Computed values

HSE run on NaCoIO6 in P312, #149 finished: calculated direct band gap = 2.97 eV, calculated E_gap with SO coupling = 2.95 eV
HLE17 run on Ba6SbB3S12 in P2_1/c, #14, r2SCAN+rVV10 optimized structure finished: calculated direct band gap = 3.19 eV
HSE run on cesium silver iridium chloride CsAgIrCl6 in P312, #149 finished: calculated direct band gap = 0.49 eV
HSE run on CsTiAt3 in P6_3/mmc, #194 finished: calculated direct band gap = 2.33 eV, calculated E_gap with SO coupling = 2.20 eV
HSE run on RaHCl in P4/nmm, #129 finished: calculated direct band gap = 4.67 eV, calculated E_gap with SO coupling = 4.59 eV, calculated direct band gap with SOC = 4.66 eV
HSE run on lithium lanthanum plutonium sulfide Li3LaPu2S6 in C2/m, #12 finished: calculated direct band gap = 2.53 eV
HSE run on (NH4)2MgF4 in P2_1/c, #14 finished: calculated direct band gap = 8.63 eV, calculated E_gap with SO coupling = 8.63 eV
HSE run on C30H22F10N2O4 in P-1, #2 finished: calculated direct band gap = 3.55 eV, calculated E_gap with SO coupling = 3.56 eV
rev-vdW-DF2 run on osmium sesquisilicide in Pbcn, #60 finished: calculated direct band gap = 0.82 eV; vs measured: band gap 2.3 eV (orthorhombic)
HSE run on potassium scandium telluride KScTe2 in R-3m, #166 finished: calculated direct band gap = 2.24 eV
HSE run on strontium manganese titanium oxide Sr3MnTi2O9 in P-3m1, #164 finished: calculated direct band gap = 3.44 eV
r2SCAN0 run on Al9Si2O16(BO3) in Pmn2_1, #31 finished: calculated direct band gap = 8.23 eV, mass density = 3.14 g/cm^3, formation energy with respect to competing phases = 14 meV/atom
HSE run on NaCm(SeO4)2 in P-1, #2 finished: calculated direct band gap = 5.57 eV, calculated E_gap with SO coupling = 4.86 eV
HSE run on lanthanum bismuth chromium oxide LaBi3Cr4O12 in Pm, #6 finished: calculated direct band gap = 3.76 eV, calculated E_gap with SO coupling = 3.25 eV
r2SCAN+rVV10 run on C12H10Cl2HgN2 in P-1, #2 finished: calculated direct band gap = 2.26 eV, calculated E_gap with SO coupling = 2.24 eV
HSE run on MgIn2Se2S2 in R-3m, #166 finished: calculated direct band gap = 2.13 eV, calculated E_gap with SO coupling = 2.08 eV
HSE run on scandium indium oxide ScInO3 in R-3, #148 finished: calculated direct band gap = 5.09 eV
HSE run on CaBeAsH in R-3m, #166 finished: calculated direct band gap = 2.81 eV, calculated E_gap with SO coupling = 1.32 eV
HSE run on ZrICl2 in Cmcm, #63 finished: calculated direct band gap = 1.03 eV
r²SCAN run on Ag3(AsO4)2 in P1, #1 finished: calculated direct band gap = 0.53 eV
r2SCAN+U run on copper molybdenum oxide Cu3Mo4O12 in R-3, #148 finished: calculated direct band gap = 0.24 eV
r2SCAN+rVV10 run on CsGeSbTe3 in P2_1/m, #11 finished: calculated direct band gap = 1.05 eV, calculated E_gap with SO coupling = 0.67 eV
r2SCAN+U run on nickel(II) antimonate in P321, #150 finished: calculated direct band gap = 0.93 eV, calculated E_gap with SO coupling = 0.92 eV; vs measured: NiSb2O6 (tetragonal trirutile, P42/mnm): band gap 3.2 eV (powder, nanostructure, UV-vis absorption)
HSE run on layered perovskite SRO214 finished: calculated direct band gap = 1.56 eV
HSE run on MgSnGe2O6 in C2/c, #15 finished: calculated direct band gap = 3.16 eV, calculated E_gap with SO coupling = 3.04 eV, calculated direct band gap with SOC = 3.15 eV
HSE run on potassium manganese ruthenium oxide KMnRuO6 in P312, #149 finished: calculated direct band gap = 1.81 eV
r²SCAN run on TlGeSbO6 in P-31c finished: calculated direct band gap = 1.36 eV, calculated E_gap with SO coupling = 1.16 eV
HSE run on IrS2Br in R-3m finished: calculated direct band gap = 2.10 eV, calculated E_gap with SO coupling = 1.62 eV, calculated direct band gap with SOC = 2.16 eV
HSE run on CaS2 in I4/mcm finished: calculated direct band gap = 3.07 eV, calculated E_gap with SO coupling = 2.13 eV
HSE run on thallium lead indium chloride Tl2PbIn2Cl6 in C2/m, #12 finished: calculated direct band gap = 2.65 eV, calculated E_gap with SO coupling = 2.36 eV, calculated direct band gap with SOC = 2.51 eV
HSE run on chromium(III) arsenate in Cmcm, #63 finished: calculated direct band gap = 3.96 eV
r2SCANh run on Sm4Si2O7Se3 in I4_1/amd, #141 (remark: 4f levels left out) finished: calculated direct band gap = 3.41 eV, calculated E_gap with SO coupling = 3.37 eV